formula; symmetry; case; functional; remark; result; experiment
Sc3Zr2TiCo6; Cmmm; -; PBEsol+DMFT; -; electronic heat capacity coefficient γ 50.33 mJ/(mol K²); -
Ca3Cu7Si4; C2/m; -; r2SCAN meta-GGA; -; "energy above hull 49 meV/atom; cohesive energy 4.03 eV/atom; states at Fermi level 0.29 per eV per atom; unenhanced Sommerfeld coefficient 9.5 mJ/(mol K²); density 4.89 g/cm³"; -
Zr5Fe2; C2/c; -; r2SCAN meta-GGA; -; "energy above hull 136 meV/atom; cohesive energy 5.35 eV/atom; states at Fermi level 1.02 per eV per atom; unenhanced Sommerfeld coefficient 16.87 mJ/(mol K²); density 6.79 g/cm³"; -
Sc2ZrAlC; P4/mmm; -; r2SCAN meta-GGA; -; "energy above hull 12 meV/atom; cohesive energy 5.67 eV/atom; states at Fermi level 0.38 per eV per atom; unenhanced Sommerfeld coefficient 4.50 mJ/(mol K²); density 4.02 g/cm³"; -
Ca2PuTiN4; P2/m; -; r2SCAN meta-GGA; -; "energy above hull 73 meV/atom; cohesive energy 5.38 eV/atom; states at Fermi level 0.07 per eV per atom; unenhanced Sommerfeld coefficient 1.20 mJ/(mol K²); density 6.72 g/cm³; formation energy with spin-orbit coupling -1.498 eV/atom"; -
ZnAl2SiO6; C2/c; -; r2SCAN meta-GGA; -; "vibrational entropy (50 K) 12 J/(mol K); vibrational entropy (100 K) 41 J/(mol K); vibrational entropy (200 K) 106 J/(mol K); vibrational entropy (298 K) 163 J/(mol K); vibrational entropy (600 K) 298 J/(mol K); vibrational entropy (1000 K) 415 J/(mol K)"; -
Y8Zn2S; C2/m; -; r2SCAN meta-GGA; -; "energy above hull 53 meV/atom; cohesive energy 4.05 eV/atom; states at Fermi level 0.55 per eV per atom; unenhanced Sommerfeld coefficient 14.2 mJ/(mol K²); density 4.70 g/cm³"; -
CrPd5Te; P4/mmm; -; r2SCAN meta-GGA; -; "energy above hull 18 meV/atom; cohesive energy 3.97 eV/atom; states at Fermi level 0.68 per eV per atom; unenhanced Sommerfeld coefficient 11.27 mJ/(mol K²); density 10.01 g/cm³; formation energy with spin-orbit coupling -0.214 eV/atom"; -
Cs3Cr2Cl9; P63/mmc; -; r2SCAN+U+rVV10; -; "isochoric heat capacity (50 K) 130 J/(mol K); isochoric heat capacity (100 K) 230 J/(mol K); isochoric heat capacity (200 K) 305 J/(mol K); isochoric heat capacity (298 K) 328 J/(mol K); isochoric heat capacity (600 K) 343 J/(mol K); isochoric heat capacity (1000 K) 347 J/(mol K)"; -
Sc2MnFe5B2; P4/mbm; -; r2SCAN meta-GGA; -; "energy above hull 165 meV/atom; cohesive energy 4.86 eV/atom; states at Fermi level 0.42 per eV per atom; unenhanced Sommerfeld coefficient 9.9 mJ/(mol K²); density 6.18 g/cm³"; -
PuCoGa; P-62m; -; r2SCAN meta-GGA; -; "energy above hull 20 meV/atom; cohesive energy 3.93 eV/atom; states at Fermi level 1.06 per eV per atom; unenhanced Sommerfeld coefficient 7.47 mJ/(mol K²); density 11.93 g/cm³; formation energy with spin-orbit coupling -0.356 eV/atom"; -
MgVO2; Fd-3m; -; r2SCAN+U; -; "vibrational entropy (50 K) 0.8 J/(mol K); vibrational entropy (100 K) 7.6 J/(mol K); vibrational entropy (200 K) 34.0 J/(mol K); vibrational entropy (298 K) 60.8 J/(mol K); vibrational entropy (600 K) 120.8 J/(mol K); vibrational entropy (1000 K) 169.2 J/(mol K)"; -
Y3PtGa3Si2; P-62m; -; r2SCAN meta-GGA; -; "energy above hull 102 meV/atom; cohesive energy 4.85 eV/atom; states at Fermi level 0.41 per eV per atom; unenhanced Sommerfeld coefficient 8.64 mJ/(mol K²); density 6.96 g/cm³; formation energy with spin-orbit coupling -0.859 eV/atom"; -
Rh3Ni5; I-4m2; -; PBEsol+DMFT; -; electronic heat capacity coefficient γ 68.336 mJ/(mol K²); -
RbAuH4; C2/c; -; r2SCAN meta-GGA; -; "isochoric heat capacity (50 K) 40.8 J/(mol K); isochoric heat capacity (100 K) 54.6 J/(mol K); isochoric heat capacity (200 K) 70.2 J/(mol K); isochoric heat capacity (298 K) 82.8 J/(mol K); isochoric heat capacity (600 K) 109.8 J/(mol K); isochoric heat capacity (1000 K) 129.0 J/(mol K)"; -
NiS; Fm-3m; -; r2SCAN, quasi-harmonic to first order, at constant pressure, with the electrons' part, if any; -; heat capacity at constant pressure at 300 K by r2SCAN 45.8 J/(mol K); NiS (R3m): heat capacity = 47.1 J/(mol K) (298.15 K, evaluated compilation)
barite-type BaBeF4; -; -; r2SCAN meta-GGA; -; "vibrational entropy (50 K) 18.0 J/(mol K); vibrational entropy (100 K) 51.6 J/(mol K); vibrational entropy (200 K) 109.2 J/(mol K); vibrational entropy (298 K) 152.4 J/(mol K); vibrational entropy (600 K) 243.0 J/(mol K); vibrational entropy (1000 K) 315.6 J/(mol K)"; -
PtCo5Al6; Cmmm; under an applied pressure of 4 GPa; PBEsol+DMFT; -; electronic heat capacity coefficient γ 36.58 mJ/(mol K²); -
a-GeTeS (atomic ratio Ge:Te:S = 19:42:39); -; -; r2SCAN+rVV10; "a learned potential made the glass; the alloy has partly unmixed"; "vibrational entropy at 300 K 4.80 k_B per atom; zero-point energy 31.2 meV/atom"; -
FePt6In; P4/mmm; -; r2SCAN meta-GGA; -; "energy above hull 0.0 meV/atom; cohesive energy 5.51 eV/atom; states at Fermi level 0.70 per eV per atom; unenhanced Sommerfeld coefficient 13.28 mJ/(mol K²); density 18.05 g/cm³; formation energy with spin-orbit coupling -0.340 eV/atom"; -
Sr2ScPt4Ge3; P-4m2; -; r2SCAN meta-GGA; -; "energy above hull 74 meV/atom; cohesive energy 5.14 eV/atom; states at Fermi level 0.43 per eV per atom; unenhanced Sommerfeld coefficient 10.0 mJ/(mol K²); density 10.01 g/cm³; formation energy with spin-orbit coupling -0.925 eV/atom"; -
Pd2CuAu6; C2/m; -; r2SCAN meta-GGA; -; "energy above hull 51 meV/atom; cohesive energy 3.67 eV/atom; states at Fermi level 0.28 per eV per atom; unenhanced Sommerfeld coefficient 5.85 mJ/(mol K²); density 16.34 g/cm³; formation energy with spin-orbit coupling -0.053 eV/atom"; -
BaPd3Zn2; P6/mmm; -; r2SCAN meta-GGA; -; "energy above hull 0.0 meV/atom; cohesive energy 3.54 eV/atom; states at Fermi level 0.28 per eV per atom; unenhanced Sommerfeld coefficient 3.96 mJ/(mol K²); density 8.58 g/cm³"; -
SrLa2YCo; P4/mmm; -; r2SCAN meta-GGA; -; "energy above hull 101 meV/atom; cohesive energy 3.65 eV/atom; states at Fermi level 0.91 per eV per atom; unenhanced Sommerfeld coefficient 10.70 mJ/(mol K²); density 4.96 g/cm³"; -